Computed values

r2SCAN with spin–orbit coupling gives hole-type charge carriers in monoclinic PtSnS₄ (C2/m, no. 12) a thermopower S with 1e+18 carriers/cm³ at 900 K of 698 μV/K, a thermopower S with 1e+19 carriers/cm³ at 900 K of 505 μV/K, a thermopower S with 1e+20 carriers/cm³ at 900 K of 309 μV/K and a thermopower S with 1e+21 carriers/cm³ at 900 K of 135 μV/K.
r2SCAN gives LuHf4N5 (R-3m) a formation energy per atom of -1.94 eV/atom.
r2SCAN predicts that orthorhombic Sc₂C (Pnnm, no. 58) has a Sc 3d orbital occupancy per atom of 1.7, a normalized first moment of the occupied Sc 3d projected density of states about E_F of -1.76 eV, a C 2p orbital occupancy per atom of 3.6 and a normalized first moment of the occupied C 2p projected density of states about E_F of -2.44 eV.
r2SCAN+U+rVV10 gives FeCl3 (P312) a volume per atom of 23.1 Å³/atom. When FeCl3 (R-3) is measured, the volume is 23.12 Å³/atom (diffraction).